DFT results

r²SCAN+U gives Fe2NaO3 (P2) a largest atomic moment of 3.86 μB, a magnetisation of 0.00 T and a lead of parallel spins over the best other order of -39 meV per magnetic atom. r²SCAN predicts that MoLiO3 (Pnma) (remark: the magnetic order is undecided) has a largest atomic moment of 0.07 μB, a magnetisation of 0.00 T, a size of the spin polarisation at Fermi level of 0.0 % and a lead of parallel spins over the best other order of -0.4 meV per magnetic atom. r²SCAN+U+rVV10 gives Ni2Ag3Cl10 (C2/m) a largest atomic moment of 1.68 μB, a magnetisation of 0.00 T and a lead of parallel spins over the best other order of -13 meV per magnetic atom. When NiO (Fm-3m) is measured, the ordered moment is 1.81 μB (for Ni, neutron diffraction). PBE gives NiO (Fm-3m) a largest atomic moment of 1.37 μB, a magnetisation of 0.00 T and a lead of parallel spins over the best other order of -263.2 meV per magnetic atom. r²SCAN gives LaNiPt4 (Cmmm) a largest atomic moment of 0.72 μB, a magnetisation of 0.11 T, a size of the spin polarisation at Fermi level of 4 % and a lead of parallel spins over the best other order of 20.8 meV per magnetic atom. r²SCAN predicts that Fe3RuN (Pm-3m) has a largest atomic moment of 2.74 μB, a magnetisation of 2.13 T, a size of the spin polarisation at Fermi level of 72 % and a lead of parallel spins over the best other order of 40 meV per magnetic atom. r²SCAN gives VO (P63/mmc) a largest atomic moment of 2.32 μB and a magnetisation of 1.66 T. r²SCAN predicts that Ni4MgPu (F-43m) has a largest atomic moment of 4.62 μB, a magnetisation of 0.56 T, a size of the spin polarisation at Fermi level of 61 % and a lead of parallel spins over the best other order of 4 meV per magnetic atom. r²SCAN gives Li2Fe5S8 (P2) a largest atomic moment of 3.30 μB and a magnetisation of 0.00 T. r²SCAN predicts that CuFeMn6Ge (Pmn21) has a largest atomic moment of 3.67 μB, a magnetisation of 0.00 T, a size of the spin polarisation at Fermi level of 0.0 % and a lead of parallel spins over the best other order of -116.3 meV per magnetic atom. r²SCAN gives Mn4Fe6C (Cmmm) a largest atomic moment of 3.05 μB, a magnetisation of 2.49 T, a size of the spin polarisation at Fermi level of 56 % and a lead of parallel spins over the best other order of 11 meV per magnetic atom. r²SCAN predicts that RuUGe (P-62m) has a largest atomic moment of 1.79 μB, a magnetisation of 0.00 T, a size of the spin polarisation at Fermi level of 0.0 % and a lead of parallel spins over the best other order of -24 meV per magnetic atom. r²SCAN+U gives Fe9NbO16 (P21) a largest atomic moment of 3.96 μB, a magnetisation of 0.00 T and a lead of parallel spins over the best other order of -172 meV per magnetic atom. r²SCAN predicts that Mn3MgSrTe5 (C2221) has a largest atomic moment of 4.46 μB, a magnetisation of 0.00 T and a lead of parallel spins over the best other order of -77 meV per magnetic atom. r²SCAN gives MoCrBH (P4/mbm) a largest atomic moment of 0.90 μB, a magnetisation of 0.00 T, a size of the spin polarisation at Fermi level of 0.0 % and a lead of parallel spins over the best other order of -4 meV per magnetic atom. Measurements on Fe8N (I4/mmm) find an ordered moment of 2.8 μB (α'', powder, for Fe, 298 K, average over Fe sites, approximate, neutron diffraction) and a saturation magnetisation of 2.41 T (298 K). r²SCAN gives alpha″-Fe8N a largest atomic moment of 3.02 μB, a magnetisation of 2.43 T, a size of the spin polarisation at Fermi level of 39 % and a lead of parallel spins over the best other order of 152 meV per magnetic atom. r²SCAN+U predicts that CsFe3O4 (I-42d) has a largest atomic moment of 3.70 μB, a magnetisation of 0.00 T and a lead of parallel spins over the best other order of -158 meV per magnetic atom. r²SCAN gives Co3Tc3CaP4 (P-6m2) a largest atomic moment of 0.20 μB, a magnetisation of 0.05 T, a size of the spin polarisation at Fermi level of 19 % and a lead of parallel spins over the best other order of 5 meV per magnetic atom. r²SCAN+U gives Fe6Na3O10 (P1) a largest atomic moment of 4.00 μB and a lead of parallel spins over the best other order of -24 meV per magnetic atom. In the lab, Pt3U (P63/mmc) shows an ordered moment of 0.02 μB (for U, neutron scattering). PBE predicts that Pt3U (P63/mmc) has a largest atomic moment of 1.42 μB, a magnetisation of 0.25 T, a size of the spin polarisation at Fermi level of 71 % and a lead of parallel spins over the best other order of 13 meV per magnetic atom. r²SCAN gives SnCo2Ag2Se5 (C2) a largest atomic moment of 2.25 μB, a magnetisation of 0.00 T and a lead of parallel spins over the best other order of -99 meV per magnetic atom. r²SCAN predicts that BaMn2SnSb (P4/nmm) has a largest atomic moment of 4.15 μB, a magnetisation of 0.00 T, a size of the spin polarisation at Fermi level of 0.0 % and a lead of parallel spins over the best other order of -120 meV per magnetic atom. In experiments on PdMn (CuAuI type, P4/mmm), the ordered moment is 4.4 μB (for Mn, 298 K, neutron diffraction). PBE gives CuAu-I-type PdMn a largest atomic moment of 3.78 μB, a magnetisation of 0.00 T, a size of the spin polarisation at Fermi level of 0.0 % and a lead of parallel spins over the best other order of -263 meV per magnetic atom. r²SCAN predicts that AlNiCo (P-3m1) has a largest atomic moment of 2.03 μB, a magnetisation of 0.00 T and a size of the spin polarisation at Fermi level of 0.0 %.